Calculated properties

Formula	Space group	Case	expt.	Functional	Result
kotulskite (PdTe)	P6₃/mmc	P = 3 GPa	PdTe (NiAs-type hexagonal, P63/mmc) at ambient pressure: resistivity 61.7 μΩ cm (single crystal, 300 K, four-probe resistivity)	r2SCAN	softest optical mode frequency at q = 0 (negative if unstable) 80.73 1/cm; phonon-limited basal-plane resistivity at 300 K 29.34 μΩ cm; c-axis electron-phonon resistivity at 300 K 18.84 μΩ cm; electronic MFP λ_e (T = 300 K) 5.199 nm
Pd₄In	I4/m	-	-	r2SCAN	mass per unit volume 11.40 g/cm³; signed distance to the hull of all other phases (positive above) -17 meV/atom; cohesive energy (E_coh) 4.17 eV/atom; density of states at the Fermi energy 0.40 per eV per atom
Tl2SeO4	Pnma	-	volume 18.84 Å³/atom (291 K, diffraction)	r2SCAN+rVV10	cell volume per atom 18.1 A^3/atom
Na₂Li₃Hg₂Bi₅	I4mm	-	-	r2SCAN+rVV10	mass per unit volume 8.29 g/cm³; signed distance to the hull of all other phases (positive above) 27 meV/atom; cohesive energy (E_coh) 2.09 eV/atom; density of states at the Fermi energy 0.29 per eV per atom